Simulation summary

Formula & Space group & Case & Method & Remark & Calculated E_gap [eV] & measured \\
\hline
BaMnTeO₆ & P312, No. 149 & - & r2SCAN meta-GGA & - & 2.77 & - \\
NbMo₂Cu & Ama2, No. 40 & - & r2SCAN meta-GGA & - & 0.00 & - \\
Gd2Sn2O7 & Fd-3m & - & HSE06 hybrid DFT & - & 4.53 & band gap = 4.9 eV (experimental value quoted from Pei et al.) \\
Pt3Si & I4/mcm & - & HSE06 hybrid DFT & - & 0.00 & - \\
ZrTaNbN & P4mm, No. 99 & 1/1 superlattice & LAK & - & 0.00 & - \\
Pb₃CdSSe₃ & Imm2, No. 44 & +1% axial strain in the [100] direction & HSE06 hybrid DFT & - & 1.39 & - \\
LaRu2Ga2B & P4/mmm & - & r2SCAN meta-GGA & - & 0.00 & - \\
NiPdTe₄ & P2/m, No. 10 & - & HSE06 hybrid DFT & - & 0.00 & - \\
Fe4OF7 & P21 & - & r²SCAN+U & - & 1.14 & - \\
TaRh & P4/mmm, No. 123 & - & r2SCAN meta-GGA & - & 0.00 & TaRh (phase not stated): band gap = 0 eV (a metal, no gap) \\
CdZn₂S₂Te & P3m1, No. 156 & - & HSE06 hybrid DFT & - & 1.23 & - \\
La(SeH)2Cl & P21/m & - & HSE06 hybrid DFT & - & 3.06 & - \\
zircon-type LuVO4 & I41/amd & -3% biaxial strain in the (001) plane & HSE06 hybrid DFT & - & 4.53 & unstrained LuVO4 (I41/amd): band gap = 3.87 eV (luminescence excitation spectra) \\
Fr₂Ga₂Bi₂O & C2/m, No. 12 & - & BEEF-vdW & - & 0.00 & - \\
AuTe2I & Pmma & - & HSE06 hybrid DFT & - & 0.00 & - \\
CSe2 & Cmce & - & HSE06 hybrid DFT & - & 2.57 & - \\
(C₂H₅ON)(As₄O₆) & C2, No. 5 & - & HSE06+D3 & - & 5.27 & - \\
CsHoBeS₃ & Cmcm, No. 63 & - & HSE06 hybrid DFT & 4f levels left out & 3.51 & - \\
TeOF₂ & Pca2₁, No. 29 & - & DD-r²SCANH+SOC & - & 5.48 & - \\
CaBiO(PO₄) & P1̄, No. 2 & - & GW (G0W0@r²SCAN) & - & 5.77 & - \\
B3 BeTe & - & -0.75% axial strain in the [001] direction & HSE06 hybrid DFT & - & 2.62 & unstrained BeTe (F-43m): band gap = 2.8 eV \\
Li₃InAl₂Te₆ & I4̄, No. 82 & - & HSE06 hybrid DFT & - & 2.70 & - \\
L12 ZrPt₃ & Pm3̄m, No. 221 & - & r2SCAN meta-GGA & - & 0.00 & - \\
CsCaPmCl₆ & P3̄1c, No. 163 & - & HSE06 hybrid DFT & 4f levels left out & 6.74 & - \\
BiInS₃ & P2₁/m, No. 11 & - & HSE06 hybrid DFT & - & 1.97 & BiInS3 (Pnma): band gap = 1.3 eV (film, 500 nm, optical absorption) \\
YLuInF7 & Amm2 & - & GGA-PBEsol & - & 4.17 & - \\
Li₃SeH & Pm3̄m, No. 221 & - & HSE06 hybrid DFT & - & 4.51 & - \\
Tl2MnZr2S6 & C2/m & - & HSE06 hybrid DFT & - & 1.73 & - \\
YBO₃ & Cmcm, No. 63 & - & HSE06 hybrid DFT & - & 7.10 & - \\
TaRh₂Al & P4/mmm, No. 123 & - & HSE03 & - & 0.00 & - \\
CaDyTaWN4 & Pmma & - & r2SCAN meta-GGA & 4f levels left out & 0.00 & - \\
Cs₄NaLiB₂P₄ & Cm, No. 8 & - & HSE06 hybrid DFT & - & 2.42 & - \\